{"formula": "tetragonal Ni₇GaGe₂", "sg": "I4/mmm", "xc": "DFT (r2SCAN)", "Ge quadrupolar coupling constant CQ (absolute value) [MHz]": 0.512, "highest-frequency Ge NQR line [MHz]": 0.085}
{"formula": "fergusonite lanthanum niobate", "measured": "highest zone-centre phonon = 803 cm⁻¹ (at room temperature, by Raman spectroscopy, on a polycrystal)", "xc": "r2SCANh", "remark": "without LO-TO splitting", "maximum zone-center phonon frequency (no LO-TO splitting) [cm-1]": 817}